Simulation summary

At the r2SCAN shifted to the HSE06 gap level, CuAuGa2Se4 (I-4) shows a n(0) of 3.06, an electronic dielectric constant of 9.38, an index of refraction at 589 nm of 3.30, a long-wavelength birefringence of 0.000, a refractive-index anisotropy at 589 nm of 0.100 and a direct absorption edge (α = 1 μm⁻¹) of 0.92 eV.

At the r2SCAN shifted to the HSE06 gap level, Ba2InNbO6 (barium indium niobate) (P4/mmm, No. 123) shows a n(0) of 2.11, an electronic dielectric constant of 4.45, an index of refraction at 589 nm of 2.17, a long-wavelength birefringence of 0.055, a refractive-index anisotropy at 589 nm of 0.052 and a direct absorption edge (α = 1 μm⁻¹) of 3.90 eV.

At the r2SCAN+U shifted to the HSE06 gap level, CaNiSnO(PO4)2 (Pnma, No. 62) shows a n(0) of 1.70, an electronic dielectric constant of 2.88, an index of refraction at 589 nm of 1.71, a long-wavelength birefringence of 0.028, a refractive-index anisotropy at 589 nm of 0.029 and an Abbe number V_d of 55.

At the r2SCAN+rVV10 shifted to the HSE06 gap level, the strontium calcium indium arsenide Sr2CaIn2As4 (C2/m, No. 12) shows a n(0) of 3.34, an electronic dielectric constant of 11.2, an index of refraction at 589 nm of 3.78, a long-wavelength birefringence of 0.483, a refractive-index anisotropy at 589 nm of 0.435 and a direct absorption edge (α = 1 μm⁻¹) of 1.01 eV.

According to r2SCAN+U shifted to the HSE06 gap, KCeP4O12 (P21, No. 4) has a n(0) of 1.55, an electronic dielectric constant of 2.41, an index of refraction at 589 nm of 1.56, a long-wavelength birefringence of 0.008, a refractive-index anisotropy at 589 nm of 0.008 and an Abbe number V_d of 96.

At the r2SCAN+U shifted to the HSE06 gap level, the thallium strontium nickel oxide TlSr3NiO6 (C2/c, No. 15) shows a n(0) of 2.11, an electronic dielectric constant of 4.47, an index of refraction at 589 nm of 2.22, a long-wavelength birefringence of 0.222, a refractive-index anisotropy at 589 nm of 0.279 and a direct absorption edge (α = 1 μm⁻¹) of 2.56 eV.

According to r2SCAN+U shifted to the HSE06 gap, Ba2CeNbO6 (barium cerium niobate) (C2/m, No. 12) has a n(0) of 2.03, an electronic dielectric constant of 4.13, an index of refraction at 589 nm of 2.09, a long-wavelength birefringence of 0.018, a refractive-index anisotropy at 589 nm of 0.033 and a direct absorption edge (α = 1 μm⁻¹) of 4.41 eV.

According to r2SCAN+rVV10 shifted to the HSE06 gap, C5H13ClN2O (P21, No. 4) has a n(0) of 1.61, an electronic dielectric constant of 2.58, an index of refraction at 589 nm of 1.62, a long-wavelength birefringence of 0.084, a refractive-index anisotropy at 589 nm of 0.089 and an Abbe number V_d of 59.

According to r2SCAN+U+rVV10 shifted to the HSE06 gap, the lithium indium vanadium chloride LiIn2VCl5 (Cmc21, No. 36) has a n(0) of 2.07, an electronic dielectric constant of 4.28, an index of refraction at 589 nm of 2.21, a long-wavelength birefringence of 0.103, a refractive-index anisotropy at 589 nm of 0.252 and a direct absorption edge (α = 1 μm⁻¹) of 2.23 eV.

At the r2SCAN+rVV10 shifted to the HSE06 gap level, K2Ac2US6 (C2/m) shows a n(0) of 2.00, an electronic dielectric constant of 3.98, an index of refraction at 589 nm of 2.06, a long-wavelength birefringence of 0.142, a refractive-index anisotropy at 589 nm of 0.166 and an Abbe number V_d of 22.

At the r2SCAN+U shifted to the HSE06 gap level, LiPbMoF6 (P-31c) shows a n(0) of 1.66, an electronic dielectric constant of 2.76, an index of refraction at 589 nm of 1.69, a long-wavelength birefringence of 0.005, a refractive-index anisotropy at 589 nm of 0.005 and an Abbe number V_d of 35.

At the r2SCAN shifted to the HSE06 gap level, Pb2O3 (P21/c) shows a n(0) of 2.46, an electronic dielectric constant of 6.04, an index of refraction at 589 nm of 2.73, a long-wavelength birefringence of 0.056, a refractive-index anisotropy at 589 nm of 0.070 and a direct absorption edge (α = 1 μm⁻¹) of 2.22 eV.

At the r2SCAN shifted to the HSE06 gap level, the francium calcium tantalum oxide FrCa2Ta3O10 (P4/mmm, No. 123) shows a n(0) of 1.96, an electronic dielectric constant of 3.86, an index of refraction at 589 nm of 2.00, a long-wavelength birefringence of 0.057, a refractive-index anisotropy at 589 nm of 0.057 and an Abbe number V_d of 35.

According to r2SCAN shifted to the HSE06 gap, SrCeMoN4 (P21/m) has a n(0) of 2.62, an electronic dielectric constant of 6.84, an index of refraction at 589 nm of 3.01, a long-wavelength birefringence of 0.357, a refractive-index anisotropy at 589 nm of 0.624 and a direct absorption edge (α = 1 μm⁻¹) of 2.27 eV.

At the r2SCAN+rVV10 shifted to the HSE06 gap level, the strontium arsenide SrAs (Pbca, No. 61) shows a n(0) of 2.89, an electronic dielectric constant of 8.36, an index of refraction at 589 nm of 3.73, a long-wavelength birefringence of 0.379, a refractive-index anisotropy at 589 nm of 1.071 and a direct absorption edge (α = 1 μm⁻¹) of 1.41 eV.

At the r2SCAN+U shifted to the HSE06 gap level, the calcium cobalt oxide Ca5CoO6 (C2/m, No. 12) shows a n(0) of 1.87, an electronic dielectric constant of 3.50, an index of refraction at 589 nm of 1.90, a long-wavelength birefringence of 0.002, a refractive-index anisotropy at 589 nm of 0.003 and an Abbe number V_d of 39.

According to r2SCAN+rVV10 shifted to the HSE06 gap, BaSbS2F (P-1, No. 2) has a n(0) of 2.34, an electronic dielectric constant of 5.46, an index of refraction at 589 nm of 2.53, a long-wavelength birefringence of 0.230, a refractive-index anisotropy at 589 nm of 0.339 and a direct absorption edge (α = 1 μm⁻¹) of 2.67 eV.

At the r2SCAN+rVV10 shifted to the HSE06 gap level, the rubidium sodium cerium chloride RbNaCeCl6 (P-31c, No. 163) shows a n(0) of 1.69, an electronic dielectric constant of 2.86, an index of refraction at 589 nm of 1.75, a long-wavelength birefringence of 0.009, a refractive-index anisotropy at 589 nm of 0.012 and an Abbe number V_d of 14.

When AlAs (F-43m) is measured, the electronic permittivity is 8.16. When AlAs (sphalerite, F-43m) is measured, the refractive index is 3.2 (at 540 nm). According to r2SCAN shifted to the HSE06 gap, AlAs (aluminium arsenide) (P42/mnm, No. 136) has a n(0) of 2.79, an electronic dielectric constant of 7.80, an index of refraction at 589 nm of 3.05, a long-wavelength birefringence of 0.051, a refractive-index anisotropy at 589 nm of 0.093 and a direct absorption edge (α = 1 μm⁻¹) of 2.93 eV.

According to r2SCAN shifted to the HSE06 gap, ZnTiNb2O8 (P2) has a n(0) of 2.30, an electronic dielectric constant of 5.28, an index of refraction at 589 nm of 2.38, a long-wavelength birefringence of 0.190, a refractive-index anisotropy at 589 nm of 0.217 and an Abbe number V_d of 22.

At the r2SCAN+rVV10 shifted to the HSE06 gap level, Sn3Te2Cl2 (C2/m) shows a n(0) of 3.59, an electronic dielectric constant of 12.9, an index of refraction at 589 nm of 4.25, a long-wavelength birefringence of 1.324, a refractive-index anisotropy at 589 nm of 1.993 and a direct absorption edge (α = 1 μm⁻¹) of 1.13 eV.

According to r2SCAN+rVV10 shifted to the HSE06 gap, GdO(NO3) (gadolinium oxynitrate) (Aem2, No. 39) has a n(0) of 1.84, an electronic dielectric constant of 3.39, an index of refraction at 589 nm of 1.87, a long-wavelength birefringence of 0.111, a refractive-index anisotropy at 589 nm of 0.120 and an Abbe number V_d of 39.

At the r2SCAN shifted to the HSE06 gap level, the thallium copper uranium sulfide Tl2Cu2US4 (C2/m, No. 12) shows a n(0) of 2.67, an electronic dielectric constant of 7.12, an index of refraction at 589 nm of 2.91, a long-wavelength birefringence of 0.166, a refractive-index anisotropy at 589 nm of 0.262 and a direct absorption edge (α = 1 μm⁻¹) of 2.59 eV.

According to r2SCAN shifted to the HSE06 gap, the sodium cerium silver sulfide NaCeAgS3 (P21/m, No. 11) has a n(0) of 2.54, an electronic dielectric constant of 6.46, an index of refraction at 589 nm of 3.03, a long-wavelength birefringence of 0.480, a refractive-index anisotropy at 589 nm of 0.950 and a direct absorption edge (α = 1 μm⁻¹) of 1.81 eV.